First-principles data

r2SCAN run on monoclinic GeO4Ti (P21, monoclinic), 4 + 4 superlattice finished: me* = 3.52 m₀
r2SCAN run on orthorhombic PTa2Zr (Cmcm, orthorhombic) finished: density of states at the Fermi energy including spin-orbit interaction = 0.42 per eV per atom, cohesive energy per atom with spin-orbit coupling (SOC) = 6.82 eV per atom
PET-OMat-S+D3(BJ) (machine-learned potential) run on rhombohedral C7Hf5Ti2 (R3m, rhombohedral) finished: K0 = 152 GPa
r²SCAN+rVV10 with HSE06 band edges run on P63/mmc Hf(0001) on Pnma LaYO3(100) (remark: this method failed a lab check: a barrier's change between two metals on one substrate) finished: barrier height ΦBn = 1.60 eV, barrier height ΦBp = 4.76 eV
PBEsol+DMFT at 600 K with a fixed double counting, paramagnetic run on MnCo3Ga4 (I4/mmm), double counting: fixed, bands: pbesol, kelvin: 600 finished: Eg (DMFT, paramagnetic) = 0.0 eV, m*/m_band (DMFT) = 2.22, DMFT Sommerfeld coefficient Cel/T per formula unit = 44.2 mJ/(mol K²), largest long-lived local moment along one axis in paramagnetic DMFT = 1.49 μB, largest equal-time local moment along one axis in DMFT = 2.39 μB
r2SCAN run on monoclinic La5Nb2O12 (C2/m, monoclinic) finished: phonon cut-off frequency ν_max = 719 cm^-1, ⟨ωph⟩ = 298 cm^-1, Debye characteristic temperature from the first moment of the phonon spectrum = 571 K, maximum phonon gap width Δω_max = 0 cm^-1, zero-point energy = 55.4 meV atom⁻¹, mass-specific isochoric heat capacity at 298 K = 0.364 J/(g K)
r2SCAN run on Ca2Au3Ga (Fmmm) finished: PDOS(EF) of calcium 3d orbitals per eV per atom of Ca = 0.35, PDOS(EF) of gold 5d orbitals per eV per atom of Au = 0.074, PDOS(EF) of gallium 4s orbitals per eV per atom of Ga = 0.054, PDOS(EF) of gallium 4p orbitals per eV per atom of Ga = 0.99
r2SCAN run on Sc5InGe2 (I4/mcm) finished: PDOS(EF) of scandium 3d orbitals per eV per atom of Sc = 0.61, PDOS(EF) of indium 5s orbitals per eV per atom of In = 0.002, PDOS(EF) of indium 5p orbitals per eV per atom of In = 0.15, PDOS(EF) of germanium 4s orbitals per eV per atom of Ge = 0.013, PDOS(EF) of germanium 4p orbitals per eV per atom of Ge = 0.12
r²SCAN+SOC run on orthorhombic Al2S4Sn (Cccm, orthorhombic), electron carriers finished: peak τ-scaled power factor σS²/τ at 300 K = 5.5 ×10¹⁰ W/(m K² s), peak τ-scaled power factor σS²/τ at 600 K = 17 ×10¹⁰ W/(m K² s), peak τ-scaled power factor σS²/τ at 900 K = 29 ×10¹⁰ W/(m K² s)
MACE-MPA-0 (machine-learned potential) run on In7NAs3Sb3 (R3m) finished: K0 = 47 GPa
r2SCAN run on crystalline Ta3WC4/a-Al2O3, with 4.5 O/nm² at the interface (remark: a learned potential made the glass) finished: work function of the metal surface exposed by separating the interface = 6.571 eV
r2SCAN run on orthorhombic CsF4Gd (Pmma, orthorhombic) finished: computed band gap = 6.10 eV
revPBE run on YCd4O(BO3)3 (Cm) finished: cell volume per atom = 12.7 Å^3/atom [experiment: volume 11.94 Å³/atom (293 K, diffraction)]
DD-r²SCANH with spin-orbit coupling run on rhombohedral AgAsO3 (R-3, rhombohedral) finished: DD-r²SCANH direct–fundamental gap difference Eg,dir − Eg = 0.00 eV
GW (G₀W₀@r²SCAN) run on monoclinic Ga2Ge2O7 (C2/m, monoclinic) finished: computed band gap = 5.31 eV
r2SCAN run on hexagonal AsGe2Ni6 (P-62m, hexagonal) finished: electronic DOS at the Fermi energy = 0.22 per eV per atom
r2SCAN run on tetragonal Fe2Ti3 (P4/mmm, tetragonal) finished: Im ε_inter at ħω = 3 eV = 30, Im ε_inter at ħω = 5 eV = 9.8
r2SCAN run on orthorhombic OSrTeZn (Cmcm, orthorhombic) finished: density ρ = 5.63 g/cm^3, energy relative to the most stable decomposition products = 129 meV atom⁻¹, crystal binding energy relative to isolated atoms = 3.80 eV per atom
r2SCAN run on gamma-silver sulfide iodide finished: stiffness coefficient c15 = 0.0 GPa
r2SCAN run on orthorhombic Bi3O7Sb (C2221, orthorhombic) finished: antimony electric field gradient (Vzz) = 6.91 ×10²¹ V/m², antimony electric field gradient (EFG) asymmetry parameter = 0.01, absolute value of eQV_zz/h at the antimony nucleus = 90.7 MHz, highest zero-field quadrupole resonance frequency of the Sb nuclei = 27.2 MHz
HSE06 run on a-O0.4545Si0.3636N0.1818, Co_Si center, mean over sites (remark: this method missed its lab check in oxides; a learned potential made the glass; HSE06 spreads holes too much in silica; only 2 of 6 sites gave a value) finished: unrelaxed charge transition level from E_VBM, +1 → 0 in the +1 geometry = 1.35 eV, Ec − E_vert(+1→0) = 4.30 eV
PET-OMat-S (machine-learned potential) run on orthorhombic C4V3W (Fmm2, orthorhombic) finished: K0 = 327 GPa
HSE06 run on rhombohedral germanium antimonide (R3m, rhombohedral) finished: computed band gap = 0.00 eV
r²SCAN+rVV10 with HSE06 band edges run on cubic HfO2(111)/TiO2(100) (P42/mnm) finished: valence-band offset (HfO2 minus TiO2) = -0.221 eV, conduction-band offset (HfO2 minus TiO2) = 1.84 eV
r²SCAN+SOC run on orthorhombic magnesium selenite (Pnma, orthorhombic), electron carriers finished: peak τ-scaled power factor σS²/τ at 300 K = 13 ×10¹⁰ W/(m K² s), peak τ-scaled power factor σS²/τ at 600 K = 30 ×10¹⁰ W/(m K² s), peak τ-scaled power factor σS²/τ at 900 K = 44 ×10¹⁰ W/(m K² s)
r²SCAN+rVV10 run on C4H6Cl2N2OV (P-1) finished: V 3d orbital occupancy per atom = 3.2, occupied V 3d band center relative to the valence band maximum = -3.12 eV, C 2p orbital occupancy per atom = 2.7, occupied C 2p band center relative to the valence band maximum = -6.12 eV, O 2p orbital occupancy per atom = 4.5, occupied O 2p band center relative to the valence band maximum = -3.70 eV
r2SCAN run on tetragonal Ni2PRh4Sc2 (I4/mmm, tetragonal) finished: average Bader volume of Sc = 10.2 Å³, average Bader volume of Ni = 13.0 Å³, average Bader volume of Rh = 18.1 Å³, average Bader volume of P = 11.1 Å³
r2SCAN run on orthorhombic AgCaZn2 (Cmcm, orthorhombic) finished: 450 nm reflectance = 67 %, 550 nm reflectance = 74 %, 633 nm reflectance = 72 %, 650 nm reflectance = 72 %
r2SCAN run on orthorhombic CuLa2Ru2 (Immm, orthorhombic) finished: Cu 3d orbital occupancy per atom = 9.7, occupied Cu 3d band centre relative to EF = -2.92 eV
r2SCAN run on triclinic zinc hydroxyphosphate (P-1, triclinic) finished: dE_g/dP = 32.6 meV/GPa, computed bandgap volume deformation potential αV = -2.29 eV, computed dE_g^dir/d ln V = -2.21 eV, B = 70.2 GPa
r2SCAN run on tetragonal Ag4Ba2Ga3Sn (P-4m2, tetragonal) finished: density of states at the Fermi energy including spin-orbit interaction = 0.58 per eV per atom
HSE06 run on majindeite (Mg2Mo3O8), Li_Mg center, site 2b at 1/3 2/3 0 (remark: further charges may be stable) finished: (0/-1) CTL above the VBM = 0.95 eV, (0/-1) CTL below the CBM = 2.04 eV